* O2Se (Pmc21, No. 26), external pressure of 2 GPa: PET-OMAD-S+D3(BJ) (machine-learned potential) volume per atom 12.7 Å^3/atom [measured: O2Se (P42/mbc) at ambient pressure: volume = 14.65 Å³/atom (173 K, diffraction)]
* Sr2OsH6 (Fm-3m), (111) surface, ending in Sr over 3 H, from the bulk band edges: r²SCAN CBM depth below vacuum 0.57 eV